First-principles data

* Zr$_{2}$Nb$_{2}$Zn [I4/mmm, #139]: PBEsol E$_{form}$ -0.1 eV per atom
* SrCd$_{2}$Sb$_{2}$ [P$\bar{3}$m1, #164]: r²SCAN+rVV10 shear modulus μ 21 GPa, elastic modulus (E) 54 GPa
* Tl$_{3}$CdNp$_{2}$O$_{9}$ [P$\bar{3}$m1, #164]: r²SCAN+U Cd-site V$_{zz}$ -0.94 ×10²¹ V/m², η$_{Q}$(Cd) 0.00
* wurtz-stannite Li$_{2}$CdSnS$_{4}$: r²SCAN volume 23 Å3/atom; vs measured: volume = 22.48 Å³/atom (296 K, diffraction)
* NbBe$_{12}$ [I4/mmm, #139]: r²SCAN crystal density 2.97 g cm⁻³, energy above the convex hull of competing phases -6 meV per atom, energy of cohesion 4.16 eV per atom, Fermi-level density of states 0.19 per eV per atom; vs measured: density = 3 g/cm³
* Li2Au2GaGe [P-6m2]: r²SCAN (ρλ)_max (worst transport axis) 11.8 ×10⁻¹⁶ Ω m²
* Sr$_{3}$(BO$_{3}$)P [P6$_{3}$/mmc, #194]: r²SCAN root-mean-square displacement of Sr along one axis at 298 K 0.091 Å, root-mean-square displacement of B along one axis at 298 K 0.078 Å, root-mean-square displacement of P along one axis at 298 K 0.098 Å, root-mean-square displacement of O along one axis at 298 K 0.093 Å
* stannite-type CuZn$_{2}$GaSe$_{4}$: HSE06 calculated smallest direct gap 1.764 eV
* InP/Hg$_{0.375}$Mg$_{0.625}$S interface on a (110) InP substrate: HSE06+SOC valence band offset of the first layer with respect to the second layer 0.911 eV, calculated band gap of the first layer 1.384 eV, calculated band gap of the second layer 2.179 eV
* cubic MgAg(110)/hexagonal Na$_{3}$P(10$\bar{1}$1): r²SCAN+rVV10 shortest distance across the interface 2.67 Å, interface dipole 2.31 eV
* La$_{2}$SnO$_{2}$S$_{3}$ [Pnma, #62]: r²SCAN orientation-averaged linear expansion coefficient α(300 K) 13.1 ppm/°C, mean linear CTE at room temperature (full QHA) 14.7 ppm/°C, thermodynamic Gruneisen parameter (300 K) 1.50, thermal pressure coefficient γ$_{V}$ at room temperature 2.6 MPa/K, relative volume increase due to zero-point motion 0.53 % of volume, average atomic volume at room temperature 21.06 Å3/atom
* Mo$_{2}$AlRh [Cmmm, #65]: PBEsol softest optical mode frequency at q = 0 (negative if unstable) 80.67 cm-1